The $\mathrm{Al_{Zn}}$–$\mathrm{Vac_{Ga}}$ center in IGZO (InGaZnO$_4$) in P2/m, monoclinic (an ordered alloy) was studied in PBE0 (remark: the host may rearrange around Al_Zn–v_Ga(+1); Al_Zn–v_Ga can rearrange into a lower defect; the host may rearrange around v_Ga(0); v_Ga can rearrange into a lower defect), where its binding energy E$_b$ (($\mathrm{Al_{Zn}}$–$\mathrm{Vac_{Ga}}$)$^{+}$ from $\mathrm{Al_{Zn}}^{+}$ + $\mathrm{Vac_{Ga}}^{0}$, positive means attraction) equals 0.73 eV.
TiAl2Si in I-4m2 was studied in PBEsol, where its mean density of states in a window of roughly ±0.2 eV centred on E$_F$ equals 0.239 states/eV per atom, its average electron speed at the Fermi level equals 2.863 10⁵ m/s, its arithmetic mean of the Voigt and Reuss shear moduli equals 97.84 GPa, its polycrystalline Young's modulus (Hill) equals 232.5 GPa, its single-crystal elastic constant C11 equals 238.7 GPa and its single-crystal elastic constant C12 equals 91.19 GPa.
Within r2SCAN with HSE06 band edges, the $\mathrm{Ta_{Ti}}$ defect in rutile titania in P4$_2$/mnm, tetragonal (remark: further charges may be stable) is found to have a 0–0 transition energy for hole capture starting from charge state 0 of 3.22 eV, a Franck–Condon relaxation energy on hole trapping by the 0 charge state of 0.64 eV, a mean energy of the phonons coupled to hole capture by a centre of charge 0 of 83 meV, a lower bound on the Huang–Rhys factor S for hole capture in charge state 0 of 7.7, a classical hole capture barrier (q = 0) of 2.61 eV and an emission peak energy for radiative hole capture in charge state 0 of 2.58 eV.
Within r²SCAN, TlCuHfS$_3$ in Cmcm, orthorhombic (remark: without LO-TO splitting) is found to have a top zone-centre optical mode of 347 cm^-1.
molybdenum digermanide (MoGe$_2$) in P6$_2$22, hexagonal was studied in PET-OMAD-S (machine-learned potential), where its single-crystal elastic constant C44 equals 107.8 GPa, its VRH Poisson's ratio equals 0.242, its longitudinal sound speed in the polycrystalline material equals 5.918 km s⁻¹, its S-wave velocity of the polycrystalline material equals 3.450 km s⁻¹ and its elastic Debye temperature θ$_D$ equals 464.1 K.
CeCoB$_4$ in I4/mmm, tetragonal was studied in r²SCAN, where its B$_0$ equals 203 GPa.
Within r²SCAN, DyAgSn in P6$_3$mc, hexagonal is found to have a 5d-projected local density of states at the Fermi level per eV per dysprosium atom of 0.23, a 4d-projected local density of states at the Fermi level per eV per silver atom of 0.025, a 5s-projected local density of states at the Fermi level per eV per tin atom of 0.003 and a 5p-projected local density of states at the Fermi level per eV per tin atom of 0.075.
Cu$_2$MgSiSe$_2$S$_2$ in Fmm2, orthorhombic was studied in r²SCAN, where its C11 equals 122 GPa, its C12 equals 43.0 GPa, its C13 equals 62.5 GPa, its C22 equals 123 GPa, its C23 equals 55.7 GPa and its C33 equals 91.4 GPa.
Within r²SCAN, V$_2$CrMn in F$\bar{4}$3m, cubic is found to have an unscreened Drude plasma energy of 4.86 eV, a lowest bulk plasmon energy of 10.05 eV, an opaque-surface solar absorptance α$_{sol}$ of 42 %, a luminous transmittance T$_{lum}$ for a 10 nm thin film of 14 % and an average imaginary part of the interband relative permittivity (800–2500 nm) of 29.
As measured, HfSi2 (Cmcm) has a volume of 16.23 Å³/atom (diffraction). Within r²SCAN, hafnium disilicide (HfSi$_2$) in P6$_2$22, hexagonal is found to have a volume of 16.0 A^3/atom.
palladium(II) sulfide (PdS) in P6$_3$/mmc, hexagonal (+2% biaxial strain in the (0001) plane, other dimensions held) was studied in PBEsol, where its lowest optical phonon frequency at Γ (imaginary shown as negative) equals 72.82 cm^-1.
Within r2SCAN+rVV10, Ba$_2$Ge$_2$Se$_5$ in Pnma, orthorhombic is found to have a valence-band separation E$_{v1}$ − E$_{v2}$ of 0.00 eV.
Within PBEsol, diiron arsenide (Fe$_2$As) in P4/nmm, tetragonal is found to have a net magnetization of 1.06 μB per atom.
Within PET-MAD, harmonic, on a structure that the potential relaxed and DFT didn't, Sr$_2$MgAlN$_3$ in P$\bar{1}$, triclinic is found to have a lowest zone-center optical phonon frequency (MLIP, imaginary shown as negative) of 84 cm^-1, a highest zone-centre mode wavenumber from an ML force field neglecting LO/TO splitting of 707 cm^-1, a lowest vibrational wavenumber among modes that double the unit cell (machine-learned force field, negative when imaginary) of 57 cm^-1, a most negative phonon frequency (MLIP, 0 if no imaginary modes) of 0 cm^-1, a highest phonon wavenumber calculated with a machine-learning force field of 745 cm^-1 and a MLIP-predicted mean phonon wavenumber of 339 cm^-1.
Within HSE06, C$_{13}$H$_{10}$AgF$_3$N$_4$O$_3$S in P$\bar{1}$, triclinic is found to have a computed energy gap of 2.69 eV.
HfZrO4 in P21 was studied in r2SCAN shifted to the HSE06 gap, where its RI (long-wavelength limit) equals 2.12, its optical permittivity ε$_{opt}$ equals 4.49, its refractive index at 589 nm equals 2.16, its birefringence in the long-wavelength limit equals 0.055, its birefringence Δn at 589 nm equals 0.060 and its constringence equals 44.
Ag$_3$Au$_4$Ge in I4/mmm, tetragonal was studied in r²SCAN, where its CIELAB lightness L* equals 87, its CIE 1976 a* coordinate equals -2, its color parameter b* equals 5 and its C* value in CIELAB color space equals 5.
Within r2SCAN+rVV10, RbCaInCl$_6$ in P$\bar{3}$1c, trigonal is found to have a valence-band hole effective mass within the ab plane of 25 mₑ and a c-axis hole effective mass of 18 mₑ.
Sn4GeTe5 in I4 was studied in PET-OMat-S (machine-learned potential), where its lowest optical phonon frequency at Γ (imaginary shown as negative) equals -32.85 cm^-1.
NaV$_5$S$_8$ in Cm, monoclinic was studied in r²SCAN, where its electron mass 5° off the ab-plane normal equals 0.89 mₑ, its electron mass 5° off the a-axis equals 2.1 mₑ and its effective mass of electrons along the crystallographic b axis equals 9.2 mₑ.
Within r2SCAN+rVV10, Cs$_2$Hg$_3$Ti$_2$S$_8$ in P$\bar{1}$, triclinic is found to have a minimum Ti–S interatomic distance of 2.26 angstrom, a minimum Hg–S interatomic distance of 2.35 angstrom and a minimum Cs–S interatomic distance of 3.59 angstrom.
Within PET-OMAD-S (machine-learned potential), CaSc$_4$Zn$_5$ in P4/mmm, tetragonal is found to have a volume of 18.9 A^3/atom.
Within r²SCAN, iron iodate (Fe(IO$_3$)$_3$) in P6$_3$, hexagonal (at 600 K) is found to have a κ$_{lat}$ (a axis) of 1.0 W/(m K), a b-direction phonon thermal conductivity k$_{ph}$ of 1.0 W/(m K) and a κ$_{ph}$ ∥ c of 0.83 W/(m K).
Within r2SCAN+rVV10, K$_2$ScPaSe$_4$ in P2/m, monoclinic is found to have a minimum Sc–Se interatomic distance of 2.78 angstrom, a minimum Pa–Se interatomic distance of 2.88 angstrom and a minimum K–Se interatomic distance of 3.19 angstrom.
AcRuOsSi$_2$ in I$\bar{4}$m2, tetragonal was studied in r²SCAN, where its resistivity–mean free path product along the worst axis equals 29.5 ×10⁻¹⁶ Ω m².
Sn$_2$Se$_3$S in P$\bar{1}$, triclinic was studied in r2SCAN and r2SCAN+rVV10, where its ω$_{LO}$,max equals 304 cm^-1.
Within r²SCAN, ScNi$_5$P$_2$ in Immm, orthorhombic is found to have a spectral width of the indefinite-permittivity range of 0.00 eV and an average imaginary part of the interband relative permittivity (800–2500 nm) of 37.
Within r2SCAN+rVV10, Cr$_2$SiBi in P$\bar{1}$, triclinic is found to have an enthalpy of formation of -0.07 eV atom⁻¹.
BaIr$_2$Si$_2$ in Fddd, orthorhombic was studied in r²SCAN, where its N(E$_F$) with SOC equals 0.52 per eV per atom.
Within r²SCAN, Ca$_2$Ga$_3$Sn in Cm, monoclinic (remark: metallic, and in good metals electrons carry most of the heat) is found to have a bulk-to-shear modulus ratio of 1.88, a compressional wave velocity of 4.22 km s⁻¹, a shear wave velocity of 2.35 km s⁻¹, a mean acoustic wave velocity of 2.62 km s⁻¹, a θ$_{Debye}$ of 275 K and a lower limit of lattice thermal conductivity of 0.62 W/(m K).
Li2TiF6 in P-31c was studied in r²SCAN, where its mass density equals 1.66 g/cm3, its energy relative to competing phases equals 92 meV atom⁻¹ and its cohesive energy equals 4.87 eV atom⁻¹.
Within r²SCAN, Pd$_3$Au in Imm2, orthorhombic is found to have a volume-normalized absorption cross section of a small nanosphere in water (400–700 nm) of 18 μm²/μm³ and a volume-normalized absorption cross section of a small nanosphere in water (700–1350 nm) of 4.3 μm²/μm³.